DFT results

1. wurtzite-derived Zn$_{2}$PN$_{3}$, (010) biaxial strain, ε$_{∥}$ = +2%, ε$_{⊥}$ = 0: B1WC theoretical band gap 3.7 eV; vs measured: unstrained Zn2PN3 (Cmc21): band gap = 4.2 eV (powder, N K-edge X-ray emission and absorption spectroscopy)